First-principles data

hybrid DFT (HSE06) predicts that TlIn2WF8 (space group C2/m) has a largest absolute integrated magnetization in any W atomic sphere of 0.91 μB.

hybrid DFT (HSE06) predicts that HgNaRbF₆ (space group #149) has a largest absolute integrated magnetization in any Hg atomic sphere of 0.60 μB and a largest absolute integrated magnetization in any F atomic sphere of 0.24 μB.

hybrid DFT (HSE06) gives Fe₂Sr₃O₅ (space group #65) a largest absolute integrated magnetization in any Fe atomic sphere of 3.41 μB. When Fe2Sr3O5 (Immm) is measured, the ordered moment is 2.76 μB (for Fe, 1.4 K, neutron powder diffraction).

hybrid DFT (HSE06) predicts that PtAgF₆ (space group #15) has a largest absolute integrated magnetization in any Ag atomic sphere of 0.63 μB.

hybrid DFT (HSE06) predicts that Tl2NbBr4F2 (space group I4/mmm) has a largest absolute integrated magnetization in any Nb atomic sphere of 0.41 μB.

hybrid DFT (HSE06) predicts that NiZnSiO₄ (space group #63) has a largest absolute integrated magnetization in any Ni atomic sphere of 1.74 μB.

hybrid DFT (HSE06) predicts that CoZnF₅ (space group #14) has a largest absolute integrated magnetization in any Co atomic sphere of 3.17 μB and a largest absolute integrated magnetization in any F atomic sphere of 0.14 μB.

hybrid DFT (HSE06) predicts that Fr2NaMo3F12 (space group R-3m) has a largest absolute integrated magnetization in any Mo atomic sphere of 1.70 μB.

hybrid DFT (HSE06) gives CaLiRb₂F₆ (space group #123) a largest absolute integrated magnetization in any F atomic sphere of 0.38 μB.

hybrid DFT (HSE06) gives CoLaBaO₄ (space group #8) a largest absolute integrated magnetization in any Co atomic sphere of 2.08 μB.

hybrid DFT (HSE06) predicts that Cs3Mo2Cl9 (space group P63/mmc) has a largest absolute integrated magnetization in any Mo atomic sphere of 1.98 μB.

hybrid DFT (HSE06) gives clinopyroxene MnCaSi₂O₆ a largest absolute integrated magnetization in any Mn atomic sphere of 4.23 μB.

hybrid DFT (HSE06) predicts that SnMn₃Br₈ (space group #166) has a largest absolute integrated magnetization in any Mn atomic sphere of 4.58 μB.

hybrid DFT (HSE06) gives PdNiO₃ (space group #15) a largest absolute integrated magnetization in any Ni atomic sphere of 1.61 μB.

hybrid DFT (HSE06) gives Mn2BrF3 (space group P-3m1) a largest absolute integrated magnetization in any Mn atomic sphere of 4.33 μB.

hybrid DFT (HSE06) gives CaLaNiFeO6 (space group Pc) a largest absolute integrated magnetization in any Fe atomic sphere of 3.14 μB and a largest absolute integrated magnetization in any Ni atomic sphere of 1.50 μB.

hybrid DFT (HSE06) gives CaSc2VO6 (space group P1) a largest absolute integrated magnetization in any V atomic sphere of 0.78 μB.

hybrid DFT (HSE06) gives MoTl₂Cl₆ (space group #139) a largest absolute integrated magnetization in any Mo atomic sphere of 1.37 μB.

hybrid DFT (HSE06) predicts that Li4Mn3Cr(PO4)4 (space group Pm) has a largest absolute integrated magnetization in any Mn atomic sphere of 4.25 μB and a largest absolute integrated magnetization in any Cr atomic sphere of 3.17 μB.

hybrid DFT (HSE06) gives UCs₃F₇ (space group #8) a largest absolute integrated magnetization in any U atomic sphere of 1.67 μB.

hybrid DFT (HSE06) predicts that Rh₃CuO₆ (space group #146) has a largest absolute integrated magnetization in any Cu atomic sphere of 0.91 μB, a largest absolute integrated magnetization in any O atomic sphere of 0.14 μB and a largest absolute integrated magnetization in any Rh atomic sphere of 0.14 μB.

hybrid DFT (HSE06) predicts that MgFe(SeO4)2 (space group I-4m2) has a largest absolute integrated magnetization in any Fe atomic sphere of 3.57 μB.

hybrid DFT (HSE06) predicts that Cu₂NiTi₃P₆O₂₄ (space group #1) has a largest absolute integrated magnetization in any Ni atomic sphere of 1.74 μB and a largest absolute integrated magnetization in any Cu atomic sphere of 0.82 μB.

hybrid DFT (HSE06) gives MnMg₅O₆ (space group #12) a largest absolute integrated magnetization in any Mn atomic sphere of 4.23 μB.

hybrid DFT (HSE06) gives TaCo₂Sr₃O₉ (space group #5) a largest absolute integrated magnetization in any Co atomic sphere of 2.73 μB and a largest absolute integrated magnetization in any O atomic sphere of 0.22 μB.

hybrid DFT (HSE06) gives Mo₃LiO₈ (space group #12) a largest absolute integrated magnetization in any Mo atomic sphere of 1.64 μB.

hybrid DFT (HSE06) gives Fe₂Te₄O₁₁ (space group #14) a largest absolute integrated magnetization in any Fe atomic sphere of 4.00 μB and a largest absolute integrated magnetization in any O atomic sphere of 0.14 μB.

hybrid DFT (HSE06) predicts that RhAgNa₂O₄ (space group #10) has a largest absolute integrated magnetization in any Rh atomic sphere of 0.46 μB, a largest absolute integrated magnetization in any Ag atomic sphere of 0.34 μB and a largest absolute integrated magnetization in any O atomic sphere of 0.21 μB.

hybrid DFT (HSE06) gives Sr4CmTi5O15 (space group C2/m) a max abs(m_Cm) within atomic spheres of 6.71 μB and a largest absolute integrated magnetization in any Ti atomic sphere of 0.13 μB.

hybrid DFT (HSE06) gives VLi₂F₅ (space group #15) a largest absolute integrated magnetization in any V atomic sphere of 1.52 μB.

hybrid DFT (HSE06) predicts that IrZnAsO₆ (space group #163) has a largest absolute integrated magnetization in any Ir atomic sphere of 0.77 μB and a largest absolute integrated magnetization in any O atomic sphere of 0.14 μB.

hybrid DFT (HSE06) gives ScRb₂Te₃O₁₂ (space group #166) a largest absolute integrated magnetization in any O atomic sphere of 0.12 μB.